Simulation summary

## Nb₂Mn [I4/mmm], double counting: fixed, bands: r2scan, kelvin: 600
r²SCAN+DMFT at 600 K with a fixed double counting results
magnetic-ion contribution to the states at the poorer edge of the DMFT gap (0 if there is no gap or a wide band sets it): 0.00 %

## La₄Ni₃O₁₀ [Cmce]
r²SCAN results
atomic volume: 12.2 Å3/atom
experiment: volume = 12.16 Å³/atom (diffraction)

## TiPd6Au2 [Fmmm]
r²SCAN results
total DOS at the Fermi energy calculated with SOC: 0.44 per eV per atom

## Ta₆PtGa [Pm3̄]
r²SCAN results
formation energy: -0.30 eV/atom